formula, space group, theory, result, experiment
tetragonal ZrNb3, #129, DFT (r2SCAN), ρ 7.95 g cm⁻³; energy of cohesion 6.20 eV atom⁻¹; DOS(EF) 1.488 per eV per atom, -
trigonal K3BaMgSi, #164, DFT (r2SCAN), ρ 1.53 g cm⁻³; energy relative to competing phases 116 meV/atom; energy of cohesion 1.95 eV atom⁻¹; DOS(EF) 0.73 per eV per atom, -
monoclinic PbBeSiO4, #8, DFT (r2SCAN), ρ 5.75 g cm⁻³; energy relative to competing phases 15 meV/atom, -
tetragonal LaScSb, #139, DFT (r2SCAN), ρ 5.83 g cm⁻³; energy relative to competing phases -16 meV/atom; energy of cohesion 4.54 eV atom⁻¹; DOS(EF) 0.66 per eV per atom, -
tetragonal Li4YAl8, #139, DFT (PBE), ρ 2.37 g cm⁻³; energy of cohesion 3.12 eV atom⁻¹; DOS(EF) 0.42 per eV per atom, -
perovskite KMgH3, -, r²SCAN+rVV10, ρ 1.75 g cm⁻³; energy relative to competing phases -19 meV/atom; energy of cohesion 2.33 eV atom⁻¹, -
Ir3Al2Si4, C2/m, DFT (r2SCAN), ρ 9.15 g cm⁻³; energy of cohesion 5.89 eV atom⁻¹; DOS(EF) 0.28 per eV per atom, -
triclinic Li5Ni2F12, #1, r²SCAN+U, ρ 3.50 g cm⁻³; energy relative to competing phases 28 meV/atom, -
hexagonal KFeGeO4, #173, DFT (r2SCAN), ρ 3.36 g cm⁻³; energy relative to competing phases 18 meV/atom; energy of cohesion 4.80 eV atom⁻¹, -
tetragonal ScAu2Bi, #123, DFT (r2SCAN), ρ 12.93 g cm⁻³; energy relative to competing phases 233 meV/atom; energy of cohesion 3.71 eV atom⁻¹; DOS(EF) 0.46 per eV per atom, -
Ba3P14, P-1, r²SCAN+rVV10, ρ 3.00 g cm⁻³; energy relative to competing phases 116 meV/atom; energy of cohesion 3.82 eV atom⁻¹, -
tetragonal GaOI, #129, r²SCAN+D4, ρ 5.29 g cm⁻³; energy relative to competing phases 151 meV/atom, -
alpha-LiGaO2, -, DFT (PBEsol), ρ 5.093 g cm⁻³; mean NN distance 2.038 angstrom; lattice parameter along the a axis 2.916 angstrom; unit-cell parameter c 14.43 angstrom; mean distance between the gallium site and the 6 closest atoms 2.004 angstrom, "a = 2.911, c = 14.466 Å (powder); LiGaO2 (orthorhombic, Pna21): density 4.175 g/cm³"
SmAcAl, Pnma, DFT (r2SCAN), ρ 6.99 g cm⁻³; energy relative to competing phases 82 meV/atom; DOS(EF) 0.92 per eV per atom, -
cubic K2ReI6, #225, DFT (r2SCAN), ρ 4.64 g cm⁻³; energy relative to competing phases 22 meV/atom; energy of cohesion 2.66 eV atom⁻¹, -
rhombohedral V2Fe4AlSi, #166, DFT (r2SCAN), ρ 7.06 g cm⁻³; energy of cohesion 4.82 eV atom⁻¹; DOS(EF) 0.63 per eV per atom, -
CuNb2CS2, P3m1, DFT (r2SCAN), ρ 6.14 g cm⁻³; energy of cohesion 5.90 eV atom⁻¹; DOS(EF) 0.251 per eV per atom, -
monoclinic LiMn3O6, #8, DFT (r2SCAN), ρ 4.68 g cm⁻³; energy of cohesion 4.93 eV atom⁻¹, -
orthorhombic Ir2Ga2B, #71, DFT (r2SCAN), ρ 12.82 g cm⁻³; energy relative to competing phases 105 meV/atom; energy of cohesion 5.54 eV atom⁻¹; DOS(EF) 0.29 per eV per atom, -
orthorhombic La2MgZn2, #65, DFT (r2SCAN), ρ 5.45 g cm⁻³; energy relative to competing phases 33 meV/atom; energy of cohesion 2.77 eV atom⁻¹; DOS(EF) 0.96 per eV per atom, -
monoclinic CaGeSe2, #6, r²SCAN+rVV10, ρ 4.49 g cm⁻³; energy relative to competing phases 37 meV/atom; energy of cohesion 4.17 eV atom⁻¹, -
orthorhombic Cs2SrMgBi2, #49, DFT (PBE), ρ 4.85 g cm⁻³; energy relative to competing phases 16 meV/atom; energy of cohesion 2.19 eV atom⁻¹, -
hexagonal CoSCl, #186, r²SCAN+rVV10, ρ 4.05 g cm⁻³; energy relative to competing phases 78 meV/atom; energy of cohesion 3.84 eV atom⁻¹, -
La2Lu3P4, R-3m, DFT (PBE), ρ 6.79 g cm⁻³; energy relative to competing phases 48 meV/atom; energy of cohesion 5.24 eV atom⁻¹; DOS(EF) 0.52 per eV per atom, -
orthorhombic CsBr2Cl, #51, r²SCAN+rVV10, ρ 3.19 g cm⁻³; energy relative to competing phases 69 meV/atom; energy of cohesion 2.42 eV atom⁻¹, -
hexagonal Li4Be3Si2, #187, DFT (r2SCAN), ρ 1.65 g cm⁻³; energy relative to competing phases 261 meV/atom; energy of cohesion 2.94 eV atom⁻¹; DOS(EF) 0.20 per eV per atom, -
trigonal BeAlB2, #156, DFT (r2SCAN), ρ 2.54 g cm⁻³; energy of cohesion 4.90 eV atom⁻¹; DOS(EF) 0.171 per eV per atom, -
TlTaO3, Fd-3m, r²SCAN+rVV10, ρ 9.59 g cm⁻³; energy relative to competing phases -62 meV/atom; energy of cohesion 6.36 eV atom⁻¹, -
tetragonal Sr2RuN2, #139, DFT (r2SCAN), ρ 5.26 g cm⁻³; energy relative to competing phases 61 meV/atom; energy of cohesion 4.50 eV atom⁻¹; DOS(EF) 0.12 per eV per atom, -
rhombohedral IrCd2Zn3, #166, DFT (r2SCAN), ρ 10.59 g cm⁻³; energy of cohesion 2.45 eV atom⁻¹; DOS(EF) 0.358 per eV per atom, -
cubic CrMnBe4, #216, DFT (r2SCAN), ρ 4.32 g cm⁻³; energy of cohesion 3.85 eV atom⁻¹; DOS(EF) 0.63 per eV per atom, -
ZrVSb, I4/mmm, DFT (r2SCAN), ρ 7.49 g cm⁻³; energy relative to competing phases 45 meV/atom; energy of cohesion 4.84 eV atom⁻¹; DOS(EF) 0.57 per eV per atom, -